DFT results

r2SCAN+rVV10 predicts that LuCu4 (I4/m, No. 87) (on the lattice of LuAg4) has a DOS near EF (about ±0.2 eV) of 0.327 states/eV per atom. r²SCAN gives Hg1201 (P4/mmm, No. 123) a Cu–O nearest-neighbor distance of 1.94 Å, a Hg–O nearest-neighbor distance of 1.98 Å and a Ba–O nearest-neighbor distance of 2.71 Å. r²SCAN predicts that ordered Si0.5Sn0.5 (R3m, No. 160) has a crystallographic density Dx of 4.478 g/cc, an average nearest-neighbor distance of 2.603 Å, a lattice constant a of 4.251 Å, a c of 73.05 Å and a ⟨d⟩ from the Sn site to its 4 NNs of 2.605 Å. r2SCAN+U predicts that NiIr3O6 (P2/m, No. 10) has a net magnetic moment μ of 0.16 μB/atom. r2SCAN with HSE06 band edges gives As_Te in AgAsTeO6 (P-31c, No. 163) (remark: further charges may be stable) a 300 K emission peak width (FWHM) for capture of a CBM electron by the 0 charge state of 0.33 eV. r2SCAN+U gives NaGe2VO6 (C2/c) a formation energy from the elements of -2.14 eV per atom. r2SCAN+rVV10 gives BaCuS3 (P2_1, No. 4) a one-dimensional r.m.s. amplitude of vibration of barium atoms at 298 K of 0.122 Å, a one-dimensional r.m.s. amplitude of vibration of copper atoms at 298 K of 0.125 Å and a one-dimensional r.m.s. amplitude of vibration of sulfur atoms at 298 K of 0.122 Å. r²SCAN gives La3Zn2Si3 (Cmcm, No. 63) a Vzz(Zn) of 1.67 ×10²¹ V/m², a quadrupole asymmetry parameter for zinc of 0.45, an absolute value of the nuclear quadrupole coupling constant of zinc of 4.94 MHz and a maximum zinc nuclear quadrupole resonance (NQR) frequency of 1.43 MHz. r²SCAN gives a (110)-oriented tetragonal silver thiogallate surface (S termination above AgGa, from the bulk band edges) a surface EA of 4.50 eV. r²SCAN gives ZrTi2Au (P4_2/mmc, No. 131) an electronic density of states N(EF) with SO coupling of 0.84 per eV per atom. r²SCAN gives TaWTi2C4 (P3m1, No. 156) a DOS near EF (about ±0.2 eV) of 0.491 states/eV per atom. r²SCAN predicts that NbMnRuGe (F-43m) has an onset of interband transitions of 0.89 eV, a solar absorptance of an opaque sample of 44 %, a luminous transmittance of a 10 nm thick film of 9 % and a mean imaginary part of the interband dielectric function from 800 to 2500 nm of 4.4. r2SCAN+rVV10 predicts that C22H12MnO8 (P-1, No. 2) has an O 2p orbital occupancy per atom of 4.6 and a VBM-referenced center of mass of the occupied O 2p partial DOS of -4.93 eV. r2SCAN with HSE06 band edges gives Sc_i in ScVO2(SeO3)2 (P2_1/c, No. 14) (remark: further charges may be stable) an E_rel (e⁻ capture at q = +2) of 0.72 eV, an avg. phonon energy (e⁻ capture at q = +2) of 59 meV and a 300 K emission peak width (FWHM) for capture of a CBM electron by the +2 charge state of 0.54 eV. G0W0 from r2SCAN gives TlPt2S3 (P-3m1, No. 164) a calculated G₀W₀ gap of 1.33 eV. PET-OMat-S (machine-learned potential) gives c-zirconium(IV) nitride (+1% biaxial strain in the (110) plane, other dimensions held) a strain-induced change in total energy of 2.939 meV per atom and a mean in-plane stress σ∥ (positive = tensile) of 4.010 GPa. GGA-PBEsol gives In6PAs5 (C222, No. 21) (+3% biaxial strain in the (100) plane, other dimensions held) a strain-induced change in total energy of 17.09 meV per atom and a mean in-plane stress σ∥ (positive = tensile) of 3.360 GPa. r2SCAN+U predicts that Ni5(Se2O5)2(HSeO3)2Cl4 (C2/c) has a formation energy from the elements of -1.03 eV per atom. HSE06 with spin–orbit coupling predicts that Ag2HgSiO4 (Fmm2, No. 42) has an a-axis Seebeck coefficient αa (undoped, T = 600 K) of -558 uV/K, an a-axis Seebeck coefficient αa (undoped, T = 900 K) of -418 uV/K, an intrinsic b-axis thermopower at 600 K of -669 uV/K, an intrinsic b-axis thermopower at 900 K of -476 uV/K, an undoped thermopower at 600 K with ∇T along c of -777 uV/K and an undoped thermopower at 900 K with ∇T along c of -570 uV/K. PET-MAD-S 1.6 (machine-learned potential) predicts that Hf4RhCu (P4/mmm, No. 123) has a lowest ω_opt(Γ) (< 0 if imaginary) of 59.32 cm⁻¹. BEEF-vdW gives Ge_In in barium indate (P4/mmm, No. 123) (25% Ge) (remark: doubtful) a net spin magnetization integrated over the cell of 0.125 Bohr magnetons and a maximum site-projected spin moment of 0.028 Bohr magnetons. r²SCAN predicts that a (110)-oriented Sr2Pb2MnFeTaWO12 surface (Cc, No. 9) has an E_surf of 0.75 J/m². r²SCAN gives Y2PSe (R-3m, No. 166) an ε1 at 633 nm of 1.9 and an imaginary relative permittivity (2nk) at 633 nm of 1.7. r2SCAN+rVV10 predicts that K2TcI2Cl4 (C2/m, No. 12) has a TN of 21 K, a magnetic transition temperature (MFA) of 30 K, a Curie–Weiss temperature of -46 K, a magnon bandwidth of 6.5 meV, a maximum magnon velocity of 5.2 km/s and a minimum magnon velocity v_min of 2.1 km/s. r²SCAN predicts that CoCu6Sn6Sb2 (P-3m1, No. 164) (remark: the magnetic order is undecided) has a net magnetic moment μ of 0.00 μB/atom. r²SCAN predicts that the (100) face of vasilite (Pd16S7) (half a layer of Pd termination above 3 S and, on the other side, half a layer of Pd termination above 2 Pd and 2 S) has a mean E_surf of 1.23 J/m² and a mean direction-averaged surface stress (tensile positive) of 1.6 N/m. a hybrid's calculation of manganese's light (HSE06 ΔSCF on r2SCAN+U's structure, scaled to measurement) predicts that NiAs-type magnesium sulfide (ion: Mn2+) has a Mn²⁺ emission energy of 1.77 eV. HSE gives beta-CuCNS (R3m) a volume of 18.0 Å^3/atom. In experiments on CuCNS (Pbca), the volume is 16.53 Å³/atom (diffraction). r2SCAN+rVV10 gives BaLa2Te4 (Cmcm, No. 63) a CBM effective mass of 0.55 m0. r²SCAN gives SrO2 (P1) a calculated min. direct gap of 3.51 eV. r²SCAN predicts that CaTiGeO5 (C2/c, No. 15) has a mean Ca Bader volume of 12.1 Å3, a mean Ti Bader volume of 6.8 Å3, a mean Ge Bader volume of 7.7 Å3 and a mean O Bader volume of 14.0 Å3. r2SCAN+U predicts that CoInTeO6 (P312, No. 149) (remark: without LO-TO splitting) has a highest phonon wavenumber at q = 0 (without LO–TO splitting) of 734 cm⁻¹.